Calculated properties

U3PaCs4S12 (Im-3m) by r²SCAN+rVV10 => electric field gradient V_zz at Cs 0.33 ×10²¹ V/m², electric field gradient asymmetry η at the cesium nucleus 0.00, unsigned quadrupole coupling constant (QCC) of Cs 0.028 MHz, highest zero-field quadrupole resonance frequency of the Cs nuclei 0.006 MHz, electric field gradient V_zz at Pa 0.00 ×10²¹ V/m²
CaZnAsO4F (C2/c) by r2SCAN => electric field gradient V_zz at F 6.76 ×10²¹ V/m², electric field gradient asymmetry η at the fluorine nucleus 0.91
Au3Zn (I41/acd) by r2SCAN => electric field gradient V_zz at Zn 1.80 ×10²¹ V/m², electric field gradient asymmetry η at the zinc nucleus 0.53, unsigned quadrupole coupling constant (QCC) of Zn 5.31 MHz, highest zero-field quadrupole resonance frequency of the Zn nuclei 1.52 MHz
In5Fe2Sc4 (P2/m) by r2SCAN => electric field gradient V_zz at Fe 2.57 ×10²¹ V/m², electric field gradient asymmetry η at the iron nucleus 0.55
FeTiY2Si2 (P-4m2) by r2SCAN => electric field gradient V_zz at Fe 2.05 ×10²¹ V/m², electric field gradient asymmetry η at the iron nucleus 0.09, electric field gradient V_zz at Si -2.08 ×10²¹ V/m², electric field gradient asymmetry η at the silicon nucleus 0.36
BaRuAsF (P4/nmm) by r2SCAN => electric field gradient V_zz at Ba -7.79 ×10²¹ V/m², electric field gradient asymmetry η at the barium nucleus 0.00, unsigned quadrupole coupling constant (QCC) of Ba 44.5 MHz, highest zero-field quadrupole resonance frequency of the Ba nuclei 22.2 MHz, electric field gradient V_zz at Ru 3.18 ×10²¹ V/m², electric field gradient asymmetry η at the ruthenium nucleus 0.00
ScRhIrSn (I-4m2) by r2SCAN => electric field gradient V_zz at Sc -0.87 ×10²¹ V/m², electric field gradient asymmetry η at the scandium nucleus 0.00, unsigned quadrupole coupling constant (QCC) of Sc 4.63 MHz, highest zero-field quadrupole resonance frequency of the Sc nuclei 0.993 MHz, electric field gradient asymmetry η at the rhodium nucleus 0.00
GaPt8La3 (R3m) by r2SCAN => electric field gradient V_zz at Ga -5.68 ×10²¹ V/m², electric field gradient asymmetry η at the gallium nucleus 0.00, unsigned quadrupole coupling constant (QCC) of Ga 23.5 MHz, highest zero-field quadrupole resonance frequency of the Ga nuclei 11.7 MHz
NiW3P4 (Pm) by r2SCAN => electric field gradient V_zz at Ni -1.11 ×10²¹ V/m², electric field gradient asymmetry η at the nickel nucleus 0.67, unsigned quadrupole coupling constant (QCC) of Ni 4.36 MHz, highest zero-field quadrupole resonance frequency of the Ni nuclei 2.34 MHz
Al5Rh6Hf (Cmmm) by r2SCAN => electric field gradient V_zz at Hf 1.11 ×10²¹ V/m², electric field gradient asymmetry η at the hafnium nucleus 0.12, unsigned quadrupole coupling constant (QCC) of Hf 90.1 MHz, highest zero-field quadrupole resonance frequency of the Hf nuclei 19.3 MHz
bct erbium rhodium boride by r2SCAN => electric field gradient V_zz at Rh -1.26 ×10²¹ V/m², electric field gradient asymmetry η at the rhodium nucleus 0.81, electric field gradient V_zz at B -0.53 ×10²¹ V/m², electric field gradient asymmetry η at the boron nucleus 0.42, unsigned quadrupole coupling constant (QCC) of B 0.515 MHz, highest zero-field quadrupole resonance frequency of the B nuclei 0.265 MHz
AgCuCr4Se8 (F-43m) by r2SCAN => electric field gradient V_zz at Ag 0.00 ×10²¹ V/m², electric field gradient V_zz at Cu 0.00 ×10²¹ V/m², electric field gradient V_zz at Cr -0.54 ×10²¹ V/m², electric field gradient asymmetry η at the chromium nucleus 0.00, unsigned quadrupole coupling constant (QCC) of Cr 1.97 MHz, highest zero-field quadrupole resonance frequency of the Cr nuclei 0.987 MHz
Ru2FeCr (P4/mmm) by r2SCAN => electric field gradient V_zz at Cr -0.43 ×10²¹ V/m², electric field gradient asymmetry η at the chromium nucleus 0.00, unsigned quadrupole coupling constant (QCC) of Cr 1.56 MHz, highest zero-field quadrupole resonance frequency of the Cr nuclei 0.778 MHz, electric field gradient V_zz at Fe -1.61 ×10²¹ V/m², electric field gradient asymmetry η at the iron nucleus 0.00
Au4Ba3P2 (C2/m) by r²SCAN+rVV10 => electric field gradient V_zz at P -6.63 ×10²¹ V/m², electric field gradient asymmetry η at the phosphorus nucleus 0.20
Ga2Au2MgCa (P-3m1) by r2SCAN => electric field gradient V_zz at Ca -0.87 ×10²¹ V/m², electric field gradient asymmetry η at the calcium nucleus 0.00, unsigned quadrupole coupling constant (QCC) of Ca 0.858 MHz, highest zero-field quadrupole resonance frequency of the Ca nuclei 0.184 MHz, electric field gradient V_zz at Mg 0.55 ×10²¹ V/m², electric field gradient asymmetry η at the magnesium nucleus 0.00
BiCuMg (P6_3mc) by r2SCAN => electric field gradient V_zz at Mg 0.98 ×10²¹ V/m², electric field gradient asymmetry η at the magnesium nucleus 0.00, unsigned quadrupole coupling constant (QCC) of Mg 4.72 MHz, highest zero-field quadrupole resonance frequency of the Mg nuclei 1.42 MHz, electric field gradient V_zz at Cu -0.37 ×10²¹ V/m², electric field gradient asymmetry η at the copper nucleus 0.00
Li5Cu4P6 (Immm) by r2SCAN => electric field gradient V_zz at Cu -1.79 ×10²¹ V/m², electric field gradient asymmetry η at the copper nucleus 0.98, unsigned quadrupole coupling constant (QCC) of Cu 9.53 MHz, highest zero-field quadrupole resonance frequency of the Cu nuclei 5.48 MHz
InAg2La8 (C2/m) by r2SCAN => electric field gradient V_zz at Ag 2.69 ×10²¹ V/m², electric field gradient asymmetry η at the silver nucleus 0.20, electric field gradient V_zz at In -4.71 ×10²¹ V/m², electric field gradient asymmetry η at the indium nucleus 0.04, unsigned quadrupole coupling constant (QCC) of In 87.9 MHz, highest zero-field quadrupole resonance frequency of the In nuclei 14.6 MHz
Bi2RhSr (P4/nmm) by r²SCAN+rVV10 => electric field gradient V_zz at Sr -2.81 ×10²¹ V/m², electric field gradient asymmetry η at the strontium nucleus 0.00, unsigned quadrupole coupling constant (QCC) of Sr 20.7 MHz, highest zero-field quadrupole resonance frequency of the Sr nuclei 3.46 MHz, electric field gradient V_zz at Rh -0.83 ×10²¹ V/m², electric field gradient asymmetry η at the rhodium nucleus 0.00
Ni3BaSi2 (C2/m) by r2SCAN => electric field gradient V_zz at Ba -13.6 ×10²¹ V/m², electric field gradient asymmetry η at the barium nucleus 0.24, unsigned quadrupole coupling constant (QCC) of Ba 77.4 MHz, highest zero-field quadrupole resonance frequency of the Ba nuclei 39.1 MHz
Ti3S (I-4) by r2SCAN => electric field gradient V_zz at S 1.68 ×10²¹ V/m², electric field gradient asymmetry η at the sulfur nucleus 0.50, unsigned quadrupole coupling constant (QCC) of S 2.81 MHz, highest zero-field quadrupole resonance frequency of the S nuclei 1.46 MHz
HoCoO3 (Pnma) by r²SCAN+U => electric field gradient V_zz at Co -1.63 ×10²¹ V/m², electric field gradient asymmetry η at the cobalt nucleus 0.95, unsigned quadrupole coupling constant (QCC) of Co 16.5 MHz, highest zero-field quadrupole resonance frequency of the Co nuclei 3.20 MHz
Ta9Rh2S6 (P-62m) by r2SCAN => electric field gradient V_zz at Rh 14.1 ×10²¹ V/m², electric field gradient asymmetry η at the rhodium nucleus 0.00
Zn2CuMgSr2 (Ibam) by r2SCAN => electric field gradient V_zz at Zn -1.60 ×10²¹ V/m², electric field gradient asymmetry η at the zinc nucleus 0.84, unsigned quadrupole coupling constant (QCC) of Zn 4.71 MHz, highest zero-field quadrupole resonance frequency of the Zn nuclei 1.28 MHz
KNbO3 (Amm2) by r2SCAN => electric field gradient V_zz at K 0.037 ×10²¹ V/m², electric field gradient asymmetry η at the potassium nucleus 0.57, unsigned quadrupole coupling constant (QCC) of K 0.055 MHz, highest zero-field quadrupole resonance frequency of the K nuclei 0.029 MHz, electric field gradient V_zz at Nb -3.53 ×10²¹ V/m², electric field gradient asymmetry η at the niobium nucleus 0.75; vs experimental value: field gradient asymmetry = 0.8 (for Nb)
Rb4TlNi3F12 (Im-3m) by r²SCAN+U => electric field gradient V_zz at Rb 3.21 ×10²¹ V/m², electric field gradient asymmetry η at the rubidium nucleus 0.00, unsigned quadrupole coupling constant (QCC) of Rb 10.4 MHz, highest zero-field quadrupole resonance frequency of the Rb nuclei 5.18 MHz, electric field gradient V_zz at Tl 0.00 ×10²¹ V/m², electric field gradient V_zz at Ni -6.16 ×10²¹ V/m²
Y2Ni2Sn (Immm) by r2SCAN => electric field gradient V_zz at Y 4.12 ×10²¹ V/m², electric field gradient asymmetry η at the yttrium nucleus 0.14, electric field gradient V_zz at Ni 5.68 ×10²¹ V/m², electric field gradient asymmetry η at the nickel nucleus 0.62, unsigned quadrupole coupling constant (QCC) of Ni 22.2 MHz, highest zero-field quadrupole resonance frequency of the Ni nuclei 11.8 MHz
ZrTiCo2Ir2Zn2 (P-4m2) by r2SCAN => electric field gradient V_zz at Ti 0.25 ×10²¹ V/m², electric field gradient asymmetry η at the titanium nucleus 0.64, unsigned quadrupole coupling constant (QCC) of Ti 1.46 MHz, highest zero-field quadrupole resonance frequency of the Ti nuclei 0.300 MHz
potassium nonachlorodimolybdate(III) (P6_3/m) by r²SCAN+U+rVV10 => electric field gradient V_zz at Mo -0.025 ×10²¹ V/m², electric field gradient asymmetry η at the molybdenum nucleus 0.00, unsigned quadrupole coupling constant (QCC) of Mo 0.013 MHz, highest zero-field quadrupole resonance frequency of the Mo nuclei 0.004 MHz
BaSnS2 (Pmc21) by r²SCAN+rVV10 => electric field gradient V_zz at Ba 5.44 ×10²¹ V/m², electric field gradient asymmetry η at the barium nucleus 0.90, unsigned quadrupole coupling constant (QCC) of Ba 31.1 MHz, highest zero-field quadrupole resonance frequency of the Ba nuclei 17.5 MHz, electric field gradient V_zz at Sn -22.5 ×10²¹ V/m², electric field gradient asymmetry η at the tin nucleus 0.16
Au4In (Imma) by r2SCAN => electric field gradient V_zz at In 8.12 ×10²¹ V/m², electric field gradient asymmetry η at the indium nucleus 0.22, unsigned quadrupole coupling constant (QCC) of In 152 MHz, highest zero-field quadrupole resonance frequency of the In nuclei 25.2 MHz
Ag2NiMg6 (P-62m) by r2SCAN => electric field gradient V_zz at Ni 1.16 ×10²¹ V/m², electric field gradient asymmetry η at the nickel nucleus 0.00, unsigned quadrupole coupling constant (QCC) of Ni 4.56 MHz, highest zero-field quadrupole resonance frequency of the Ni nuclei 2.28 MHz, electric field gradient V_zz at Ag 0.59 ×10²¹ V/m², electric field gradient asymmetry η at the silver nucleus 0.00